## TaIrCuGa [F-43m]
DFT (r2SCAN) results
volume: 14.6 Å³ per atom

## C15 TaV2 [Fd-3m, No. 227], uniaxially strained by -3% along [110]
hybrid DFT (HSE06) results
volume: 14.7 Å³ per atom
experiment: unstrained TaV2 (Fd-3m): volume 15.29 Å³/atom (diffraction)

## 1T-PdSe2 [P-3m1, No. 164], P = 15 GPa
HSE12s results
volume: 17.0 Å³ per atom
experiment: PdSe2 (Pbca) at ambient pressure: volume 21.20 Å³/atom (diffraction)

## ScLaAl2Si2 [P-3m1]
WC results
volume: 19.9 Å³ per atom

## Ca2RhHfO6 (calcium rhodium hafnium oxide) [P2_1/c, No. 14]
DFT (r2SCAN) results
volume: 12.0 Å³ per atom

## ferroelectric LiTaO3 [R3c, No. 161]
PBE0 results
volume: 10.5 Å³ per atom
experiment: volume 10.57 Å³/atom (293 K, diffraction)

## GeO2 [C222_1, No. 20]
DFT (r2SCAN) results
volume: 16.2 Å³ per atom
experiment: GeO2 (P42/mnm): volume 9.26 Å³/atom (diffraction)

## tetragonal Ni12P5
DFT (r2SCAN) results
volume: 10.8 Å³ per atom
experiment: volume 11.15 Å³/atom (diffraction)